Calculated properties

hexagonal Mn (#194) by optB88-vdW → calculated band gap 0.00 eV; vs experiment: Mn (P4132): band gap = 0 eV (a metal, no gap)
monoclinic Zn2MgK2Se4 (#12) by HSE06 → calculated band gap 2.95 eV
monoclinic Pb2TlNaCl8 (#10) by HSE06 → calculated band gap 2.30 eV
orthorhombic Au2GeSe3 (#36) by M06-SX → calculated band gap 1.71 eV